Calculated properties

Compound & Space group & System & Functional & Remark & Result & experiment \\
\hline
Sc3Ti5N8 & R-3m & - & r2SCAN & - & heat capacity Cv at 50 K 14 J/(mol K); heat capacity Cv at 100 K 80 J/(mol K); heat capacity Cv at 200 K 216 J/(mol K); heat capacity Cv at 298 K 293 J/(mol K); heat capacity Cv at 600 K 368 J/(mol K); heat capacity Cv at 1000 K 387 J/(mol K) & - \\
monoclinic Bi3Pd2Sr & C2/m & - & r2SCAN+rVV10 & - & distance to the convex hull 128 meV per atom; atomization energy per atom 3.50 eV per atom; density of states at the Fermi energy 0.42 per eV per atom; bare Sommerfeld coefficient 5.94 mJ/(mol K²); volumetric mass density 9.82 g cm⁻³; SOC-corrected formation energy -0.398 eV per atom & - \\
orthorhombic PdPt & Pmmn & - & PBEsol+DMFT & - & Sommerfeld coefficient γ 9.562 mJ/(mol K²) & - \\
tetragonal FePd6Sn & P4/mmm & - & r2SCAN & - & distance to the convex hull 20 meV per atom; atomization energy per atom 4.38 eV per atom; density of states at the Fermi energy 0.55 per eV per atom; bare Sommerfeld coefficient 10.48 mJ/(mol K²); volumetric mass density 11.09 g cm⁻³; SOC-corrected formation energy -0.306 eV per atom & - \\
Sc2Zr4N3S3 & C2/c & - & r2SCAN & - & distance to the convex hull 57 meV per atom; atomization energy per atom 6.45 eV per atom; density of states at the Fermi energy 0.37 per eV per atom; bare Sommerfeld coefficient 10.4 mJ/(mol K²); volumetric mass density 5.57 g cm⁻³ & - \\
tetragonal AlO6SbTi & P42nm & - & r2SCAN, quasi-harmonic to first order, at constant pressure, with the electrons' part, if any & - & CP (r²SCAN, T = 300 K) 158.4 J/(mol K) & - \\
rhombohedral Au8Ca3In & R3m & - & r2SCAN & - & distance to the convex hull 93 meV per atom; atomization energy per atom 3.56 eV per atom; density of states at the Fermi energy 0.42 per eV per atom; bare Sommerfeld coefficient 11.9 mJ/(mol K²); volumetric mass density 12.01 g cm⁻³; SOC-corrected formation energy -0.580 eV per atom & - \\
cubic Co4MnY & F-43m & - & r2SCAN & - & distance to the convex hull 32 meV per atom; atomization energy per atom 4.50 eV per atom; density of states at the Fermi energy 1.11 per eV per atom; bare Sommerfeld coefficient 15.66 mJ/(mol K²); volumetric mass density 7.53 g cm⁻³ & - \\
orthorhombic CrNbO4 & Pnc2 & - & a learned potential, harmonic, on a structure that the potential relaxed and DFT didn't & - & ω_upper/ω_lower of the lowest phonon gap (MLIP, 1 if none) 1; zero-point energy from a machine-learned potential 76.0 meV per atom; harmonic lattice entropy at 298 K from ML force field phonons 93.0 J/(mol K) & - \\
tetragonal PdRuTa2 & P4/mmm & - & r2SCAN & - & distance to the convex hull 130 meV per atom; atomization energy per atom 6.86 eV per atom; density of states at the Fermi energy 0.70 per eV per atom; bare Sommerfeld coefficient 6.60 mJ/(mol K²); volumetric mass density 14.77 g cm⁻³; SOC-corrected formation energy -0.283 eV per atom & - \\
tetragonal Nb2PdRu & P4/mmm & - & r2SCAN & - & distance to the convex hull 111 meV per atom; atomization energy per atom 6.05 eV per atom; density of states at the Fermi energy 0.82 per eV per atom; bare Sommerfeld coefficient 7.76 mJ/(mol K²); volumetric mass density 10.29 g cm⁻³ & - \\
monoclinic CP2V6 & C2/m & - & r2SCAN & - & distance to the convex hull 3 meV per atom; atomization energy per atom 5.48 eV per atom; density of states at the Fermi energy 0.52 per eV per atom; bare Sommerfeld coefficient 11.07 mJ/(mol K²); volumetric mass density 5.90 g cm⁻³ & - \\
BaCaMo4O8 & Amm2 & +1.2% uniaxial strain along [001] & PBEsol+DMFT & - & Sommerfeld coefficient γ 15.47 mJ/(mol K²) & - \\
orthorhombic CuSn2Sr & Cmcm & - & r2SCAN & - & heat capacity Cv at 50 K 48.8 J/(mol K); heat capacity Cv at 100 K 80.0 J/(mol K); heat capacity Cv at 200 K 94.0 J/(mol K); heat capacity Cv at 298 K 97.2 J/(mol K); heat capacity Cv at 600 K 99.2 J/(mol K); heat capacity Cv at 1000 K 99.6 J/(mol K) & - \\
corundum-type Ga2O3 & - & - & PET-OMAD-S (machine-learned potential) & - & lowest zone-centre optic mode frequency (negative when imaginary) 145.7 1/cm; mean linear thermal expansivity at 300 K 7.344 10⁻⁶/K; Grüneisen parameter at 300 K 1.434; isobaric heat capacity at 300 K 95.35 J/(mol K); standard entropy at 298.15 K 85.00 J/(mol K) & linear thermal expansion coefficient = 11 10⁻⁶/K (α (corundum), powder, along c); Ga2O3 (C2/m): heat capacity = 91.8 J/(mol K) (298 K), standard entropy = 85 J/(mol K) (298.15 K, evaluated compilation) \\
tetragonal Ge2SrZn2 & P4/nmm & - & r2SCAN & - & distance to the convex hull 0.0 meV per atom; atomization energy per atom 2.92 eV per atom; density of states at the Fermi energy 0.22 per eV per atom; bare Sommerfeld coefficient 2.55 mJ/(mol K²); volumetric mass density 5.98 g cm⁻³ & - \\
triclinic O9P2Sb2Tl2 & P-1 & element: Tl & r2SCAN, harmonic, at constant volume & - & harmonic heat capacity CV at 298 K (r2SCAN) 272 J/(mol K) & - \\
tetragonal Rh4Ti & I4/m & - & r2SCAN & - & distance to the convex hull 74 meV per atom; atomization energy per atom 5.76 eV per atom; density of states at the Fermi energy 0.66 per eV per atom; bare Sommerfeld coefficient 7.80 mJ/(mol K²); volumetric mass density 10.92 g cm⁻³ & - \\
Nb3Co8Pt & P3m1 & - & PBEsol+DMFT & - & Sommerfeld coefficient γ 77.40 mJ/(mol K²) & - \\
tetragonal La2O2PdSb2Zn & P-4m2 & - & PBEsol+DMFT & - & Sommerfeld coefficient γ 4.528 mJ/(mol K²) & - \\
SrAsP2 & C2/m & - & r2SCAN & - & distance to the convex hull 35 meV per atom; atomization energy per atom 3.59 eV per atom; density of states at the Fermi energy 0.03 per eV per atom; bare Sommerfeld coefficient 0.24 mJ/(mol K²); volumetric mass density 3.99 g cm⁻³ & - \\
rhombohedral Hf2N2Zr & R-3m & - & r2SCAN & - & specific heat (300 K) 0.223 J/g·K; electronic part of the specific heat 1.0 J/(mol K) & - \\
cubic TbTl & Pm-3m & - & r2SCAN & 4f levels left out & distance to the convex hull 13 meV per atom; density of states at the Fermi energy 0.68 per eV per atom; bare Sommerfeld coefficient 3.20 mJ/(mol K²); volumetric mass density 11.17 g cm⁻³; SOC-corrected formation energy -0.514 eV per atom & - \\
tetragonal Cu2Pd9Zr & P4/mmm & - & r2SCAN & - & distance to the convex hull 39 meV per atom; atomization energy per atom 4.52 eV per atom; density of states at the Fermi energy 0.82 per eV per atom; bare Sommerfeld coefficient 23.2 mJ/(mol K²); volumetric mass density 10.98 g cm⁻³ & - \\